{"formula": "forsterite (magnesium orthosilicate)", "sg": "Pnma", "xc": "RPBE", "shear modulus of a randomly oriented polycrystal [GPa]": 67.8, "isotropic Young's modulus [GPa]": 168, "isotropic Poisson's ratio": 0.241, "elastic modulus C11 [GPa]": 170, "elastic modulus C12 [GPa]": 61.7, "elastic modulus C13 [GPa]": 52.9, "experimental value": "shear modulus 81.4 GPa (forsterite), Young's modulus 201 GPa (orthorhombic, polycrystal, 293 K), Poisson's ratio 0.238 (300 K, isotropic average from elastic moduli)"}
{"formula": "corundum-type titanium sesquioxide", "sg": "R3̄c", "xc": "HSE06+D3", "shear modulus of a randomly oriented polycrystal [GPa]": 89.3, "isotropic Young's modulus [GPa]": 235, "isotropic Poisson's ratio": 0.316, "elastic modulus C11 [GPa]": 353, "elastic modulus C12 [GPa]": 146, "elastic modulus C13 [GPa]": 154, "experimental value": "shear modulus 94.5 GPa, Poisson's ratio 0.302 (α-Al2O3 type, 296 K, Hill average of single-crystal constants, ultrasonic pulse)"}
{"formula": "bismuth orthosilicate", "sg": "I4̄3d", "xc": "r2SCAN+D3", "shear modulus of a randomly oriented polycrystal [GPa]": 57.7, "isotropic Young's modulus [GPa]": 136, "isotropic Poisson's ratio": 0.181, "elastic modulus C11 [GPa]": 154, "elastic modulus C12 [GPa]": 29.7, "elastic modulus C13 [GPa]": 29.7}
{"formula": "cubic perovskite potassium manganese trifluoride", "xc": "revTPSS", "shear modulus of a randomly oriented polycrystal [GPa]": 28.7, "isotropic Young's modulus [GPa]": 74.8, "isotropic Poisson's ratio": 0.304, "elastic modulus C11 [GPa]": 114, "elastic modulus C12 [GPa]": 38.2, "elastic modulus C13 [GPa]": 38.2, "experimental value": "shear modulus 30.96 GPa (cubic perovskite, 298 K, Hill average of single-crystal elastic constants, ultrasonic pulse), Poisson's ratio 0.294 (cubic perovskite, 298 K, Hill average of single-crystal elastic constants, ultrasonic pulse), C11 114.6 GPa (perovskite, single crystal, 298 K, Brillouin light scattering), C12 39.7 GPa (perovskite, 293 K, sound velocity)"}
{"formula": "orthorhombic nickel monosilicide", "sg": "Pnma", "xc": "optB86b-vdW", "shear modulus of a randomly oriented polycrystal [GPa]": 82.3, "isotropic Young's modulus [GPa]": 213, "isotropic Poisson's ratio": 0.293, "elastic modulus C11 [GPa]": 272, "elastic modulus C12 [GPa]": 166, "elastic modulus C13 [GPa]": 97.0, "experimental value": "NiSi (Pnma): Young's modulus 132 GPa (average in polycrystalline thin film)"}
{"formula": "AlB2-type hafnium diboride", "sg": "P6/mmm", "xc": "DFT (LDA)", "shear modulus of a randomly oriented polycrystal [GPa]": 264, "isotropic Young's modulus [GPa]": 600, "isotropic Poisson's ratio": 0.137, "elastic modulus C11 [GPa]": 646, "elastic modulus C12 [GPa]": 72.0, "elastic modulus C13 [GPa]": 140, "experimental value": "shear modulus 223 GPa (ceramic), Young's modulus 500 GPa (polycrystal), Poisson's ratio 0.12 (AlB2 type)"}
{"formula": "α-Sn", "sg": "Fd-3m", "xc": "vdW-DF-cx", "shear modulus of a randomly oriented polycrystal [GPa]": 21.2, "isotropic Young's modulus [GPa]": 54.2, "isotropic Poisson's ratio": 0.278, "elastic modulus C11 [GPa]": 60.3, "elastic modulus C12 [GPa]": 30.9, "elastic modulus C13 [GPa]": 30.9, "experimental value": "C11 69 GPa (gray tin, 300 K), C12 29 GPa (diamond); Sn (I41/amd): Young's modulus 50 GPa; Sn (beta (white tin), I41/amd): Poisson's ratio 0.33; Sn (tetragonal, I41/amd): shear modulus 18.4 GPa"}
{"formula": "Ca2MgSi2O7", "sg": "P-421m", "xc": "r2SCANh", "shear modulus of a randomly oriented polycrystal [GPa]": 41.3, "isotropic Young's modulus [GPa]": 109, "isotropic Poisson's ratio": 0.316, "elastic modulus C11 [GPa]": 161, "elastic modulus C12 [GPa]": 90.3, "elastic modulus C13 [GPa]": 55.2, "experimental value": "C11 175 GPa (295 K, piezoelectric resonance), C13 66 GPa (295 K, piezoelectric resonance)"}
{"formula": "CsCl-type thallous bromide", "xc": "DFT (r2SCAN)", "shear modulus of a randomly oriented polycrystal [GPa]": 10.2, "isotropic Young's modulus [GPa]": 27.0, "isotropic Poisson's ratio": 0.317, "elastic modulus C11 [GPa]": 42.2, "elastic modulus C12 [GPa]": 15.8, "elastic modulus C13 [GPa]": 15.8, "experimental value": "shear modulus 8.9 GPa, Young's modulus 23 GPa, Poisson's ratio 0.33, C11 37.6 GPa (cubic, single crystal, 298 K), C12 14.58 GPa (cubic, single crystal, 298 K)"}
{"formula": "NaBrO3", "sg": "P213", "xc": "MS2", "shear modulus of a randomly oriented polycrystal [GPa]": 17.5, "isotropic Young's modulus [GPa]": 44.0, "isotropic Poisson's ratio": 0.256, "elastic modulus C11 [GPa]": 56.4, "elastic modulus C12 [GPa]": 16.9, "elastic modulus C13 [GPa]": 16.9, "experimental value": "shear modulus 16.68 GPa (cubic, single crystal, 298 K, Hill average of single-crystal constants, adiabatic, ultrasonic pulse), Poisson's ratio 0.265 (cubic, single crystal, 298 K, Hill average of single-crystal constants, adiabatic, ultrasonic pulse), C11 54.78 GPa (single crystal), C12 17 GPa (single crystal, 298 K, ultrasonic)"}
{"formula": "lithium azide", "sg": "C2/m", "xc": "PBE0", "shear modulus of a randomly oriented polycrystal [GPa]": 13.7, "isotropic Young's modulus [GPa]": 36.2, "isotropic Poisson's ratio": 0.326, "elastic modulus C11 [GPa]": 62.8, "elastic modulus C12 [GPa]": 20.6, "elastic modulus C13 [GPa]": 11.5}
{"formula": "triiron silicide", "sg": "Fm3̄m", "xc": "DFT (r2SCAN)", "shear modulus of a randomly oriented polycrystal [GPa]": 50.4, "isotropic Poisson's ratio": 0.369, "elastic modulus C12 [GPa]": 170, "elastic modulus C13 [GPa]": 170, "experimental value": "shear modulus 88 GPa (experimental value quoted from Rausch and Kayser), C12 156 GPa (single crystal, 293 K, ultrasonic)"}
{"formula": "cubic scandium(III) oxide", "xc": "B3LYP", "shear modulus of a randomly oriented polycrystal [GPa]": 87.4, "isotropic Young's modulus [GPa]": 225, "isotropic Poisson's ratio": 0.286, "elastic modulus C11 [GPa]": 284, "elastic modulus C12 [GPa]": 122, "elastic modulus C13 [GPa]": 122, "experimental value": "shear modulus 90.52 GPa (sonic resonance), Young's modulus 221 GPa, Poisson's ratio 0.288 (polycrystal, 99.8% dense, ultrasonic pulse-echo)"}
{"formula": "fluorite CdF2", "sg": "Fm-3m", "xc": "r2SCANh", "shear modulus of a randomly oriented polycrystal [GPa]": 35.6, "isotropic Young's modulus [GPa]": 96.7, "isotropic Poisson's ratio": 0.360, "elastic modulus C11 [GPa]": 195, "elastic modulus C12 [GPa]": 75.2, "elastic modulus C13 [GPa]": 75.2, "experimental value": "shear modulus 33 GPa, Poisson's ratio 0.36 (fluorite, 295 K, Hill average of single-crystal constants, ultrasonic pulse), C11 184 GPa (cubic), C12 66.2 GPa (fluorite, single crystal, 295 K)"}
{"formula": "barium metal-I", "xc": "DFT (PBEsol)", "shear modulus of a randomly oriented polycrystal [GPa]": 6.24, "isotropic Young's modulus [GPa]": 15.3, "isotropic Poisson's ratio": 0.225, "elastic modulus C11 [GPa]": 12.6, "elastic modulus C12 [GPa]": 7.6, "elastic modulus C13 [GPa]": 7.6, "experimental value": "shear modulus 4.86 GPa (bcc, 298 K, annealed), Young's modulus 12.8 GPa (bcc, 300 K, annealed), Poisson's ratio 0.28 (bcc), C11 12.6 GPa (single crystal), C12 8 GPa (single crystal)"}
{"formula": "AlB2-type chromium diboride", "xc": "DFT (LDA)", "shear modulus of a randomly oriented polycrystal [GPa]": 174, "isotropic Young's modulus [GPa]": 436, "isotropic Poisson's ratio": 0.255, "elastic modulus C11 [GPa]": 557, "elastic modulus C12 [GPa]": 184, "elastic modulus C13 [GPa]": 203, "experimental value": "shear modulus 175 GPa (single crystal, 300 K, rectangular parallelepiped resonance), Young's modulus 540 GPa, Poisson's ratio 0.207 (300 K, Hill average of measured elastic constants), C11 583.7 GPa (single crystal, 300 K, rectangular parallelepiped resonance), C12 117.3 GPa (single crystal, 300 K, rectangular parallelepiped resonance), C13 119.7 GPa (single crystal, 300 K, rectangular parallelepiped resonance)"}
{"formula": "GdPdBi", "sg": "F4̄3m", "xc": "LAK", "shear modulus of a randomly oriented polycrystal [GPa]": 34.4, "isotropic Young's modulus [GPa]": 88.7, "isotropic Poisson's ratio": 0.288, "elastic modulus C11 [GPa]": 112, "elastic modulus C12 [GPa]": 49.0, "elastic modulus C13 [GPa]": 49.0, "experimental value": "Young's modulus 102 GPa (half-Heusler, polycrystal, spark plasma sintered, PEM)"}
{"formula": "bismuth copper oxyselenide", "sg": "P4/nmm", "xc": "DFT (r2SCAN)", "shear modulus of a randomly oriented polycrystal [GPa]": 32.8, "isotropic Young's modulus [GPa]": 87.3, "isotropic Poisson's ratio": 0.332, "elastic modulus C13 [GPa]": 61.6, "elastic modulus C33 [GPa]": 107, "elastic modulus C44 [GPa]": 25.1, "experimental value": "Young's modulus 76.5 GPa (tetragonal, ZrSiCuAs type), Poisson's ratio 0.25"}
{"formula": "cobalt dibromide", "sg": "P3̄m1", "xc": "optB88-vdW", "shear modulus of a randomly oriented polycrystal [GPa]": 11.9, "isotropic Young's modulus [GPa]": 30.9, "isotropic Poisson's ratio": 0.299, "elastic modulus C11 [GPa]": 62.2, "elastic modulus C12 [GPa]": 28.0, "elastic modulus C13 [GPa]": 11.0}
{"formula": "tetragonal zircon BiVO4", "sg": "I41/amd", "xc": "B3LYP", "shear modulus of a randomly oriented polycrystal [GPa]": 38.1, "isotropic Young's modulus [GPa]": 103, "isotropic Poisson's ratio": 0.350, "elastic modulus C11 [GPa]": 181, "elastic modulus C12 [GPa]": 44.4, "elastic modulus C13 [GPa]": 86.5}
{"formula": "calcium tungsten oxide", "sg": "I4₁/a", "xc": "DFT (r2SCAN)", "shear modulus of a randomly oriented polycrystal [GPa]": 38.0, "isotropic Young's modulus [GPa]": 99.1, "isotropic Poisson's ratio": 0.304, "elastic modulus C11 [GPa]": 152, "elastic modulus C12 [GPa]": 66.5, "elastic modulus C13 [GPa]": 48.2, "experimental value": "shear modulus 37.18 GPa (tetragonal, 295 K, Hill average of single-crystal elastic constants), Young's modulus 96 GPa, Poisson's ratio 0.29, C11 146 GPa (tetragonal, single crystal, 298 K), C12 61 GPa (scheelite, single crystal, 298 K), C13 39.2 GPa (tetragonal, single crystal, 298 K)"}
{"formula": "rubidium calcium fluoride", "sg": "Pm3̄m", "xc": "RPBE", "shear modulus of a randomly oriented polycrystal [GPa]": 23.5, "isotropic Young's modulus [GPa]": 58.8, "isotropic Poisson's ratio": 0.253, "elastic modulus C11 [GPa]": 80.3, "elastic modulus C12 [GPa]": 19.5, "elastic modulus C13 [GPa]": 19.5, "experimental value": "shear modulus 27.28 GPa (perovskite, 298 K, Hill average of measured single-crystal constants, ultrasonic pulse), Poisson's ratio 0.27 (perovskite, 298 K, Hill average of measured single-crystal constants, ultrasonic pulse)"}